Simulation summary

Calculations on In2Te3 (Cmc21) with PET-MAD-S 1.6+D3(BJ) (machine-learned potential) yield a volume per atom of 33.6 A^3/atom. In experiments on In2Te3 (F-43m), the volume is 35.18 Å³/atom (diffraction).
Calculations on monoclinic Ba2ZnGa3 (Cm, #8) with r2SCAN yield a volume per atom of 25.8 A^3/atom.
Calculations on KZnSb (P-6m2) with PET-MAD-S 1.6 (machine-learned potential) yield a volume per atom of 31.3 A^3/atom. Experiment gives KZnSb (P63/mmc) a volume of 31.24 Å³/atom (diffraction).
Calculations on V5Se2S6 (C2/m) with r2SCAN yield a volume per atom of 18.3 A^3/atom.
With r2SCAN, we obtain for cubic ye'elimite (calcium sulfoaluminate) (I-43m, #217) a volume per atom of 15.0 A^3/atom. When Ca4Al6O12(SO4) (I23) is measured, the volume is 14.37 Å³/atom (diffraction).
Calculations on hexagonal Ca2La3Ge3 (P63/mcm, #193) with r2SCAN yield a volume per atom of 29.4 A^3/atom.
Calculations on SrO2 (C2/c) with r2SCAN yield a volume per atom of 14.6 A^3/atom. When SrO2 (I4/mmm) is measured, the volume is 13.76 Å³/atom (diffraction).
With r2SCANh, we obtain for triclinic Ca23InPaW7O48 (P1, #1) a volume per atom of 13.0 A^3/atom.
With PET-OMat-S (machine-learned potential), we obtain for tetragonal YNpSb2 (P4/mmm, #123) a volume per atom of 30.3 A^3/atom.
With r2SCAN, we obtain for monoclinic Bi3O2S3 (C2/m, #12) a volume per atom of 20.9 A^3/atom. Experimentally, Bi3O2S3 (I4/mmm) has a volume of 20.31 Å³/atom (diffraction).
Calculations on L12 FePt3 (Pm-3m) (+3% uniaxial strain along [110]) with r2SCAN (remark: not the ground state) yield a volume per atom of 14.8 A^3/atom. Experimentally, unstrained FePt3 (Pm-3m) has a volume of 14.42 Å³/atom (diffraction).
With r2SCAN+rVV10, we obtain for Nb3WMo (C2/m) a volume per atom of 16.9 A^3/atom.
Calculations on rhombohedral CuNiAl12 (R-3, #148) with EAM (force field) yield a volume per atom of 15.9 A^3/atom.
Calculations on LiGeNO (Pmmn) with r2SCAN yield a volume per atom of 8.7 A^3/atom.
Calculations on monoclinic copper diphosphide (CuP2) (P21/c, #14) with r2SCAN+rVV10 yield a volume per atom of 15.8 A^3/atom. In the lab, it shows a volume of 16.14 Å³/atom (diffraction).
Calculations on Ac2O3 (Ia-3) with HSE06 yield a volume per atom of 20.4 A^3/atom. In the lab, Ac2O3 (P-3m1) shows a volume of 18.16 Å³/atom (diffraction).
With r2SCAN, we obtain for monoclinic La3Mg7Zn4 (C2/m, #12) a volume per atom of 23.7 A^3/atom.
Calculations on tetragonal silver bismuth sulfide (AgBiS2) (P-4m2, #115) with r2SCAN+SOC yield a volume per atom of 27.8 A^3/atom. As measured, AgBiS2 (P-3m1) has a volume of 22.79 Å³/atom (diffraction).
Calculations on orthorhombic Sc6Pd5In (Immm, #71) with r2SCAN yield a volume per atom of 18.6 A^3/atom.
Calculations on MgCuZn4O6 (P3) with SevenNet-l3i5 (machine-learned potential) yield a volume per atom of 12.3 A^3/atom.
With r2SCAN+rVV10, we obtain for AlGa3Te10 (Cm) a volume per atom of 32.6 A^3/atom.
Calculations on hexagonal Ta3AlC2 (P63/mmc, #194) (+1.5% uniaxial strain along [1-100]) with PBEsol yield a volume per atom of 13.1 A^3/atom. As measured, unstrained Ta3AlC2 (P63/mmc) has a volume of 13.32 Å³/atom (293 K, diffraction).
With HSE06, we obtain for monoclinic AgCuGa2Se2Te2 (C2, #5) a volume per atom of 26.3 A^3/atom.
With r2SCAN+U, we obtain for orthorhombic NiScAlO4 (Imma, #74) a volume per atom of 10.4 A^3/atom.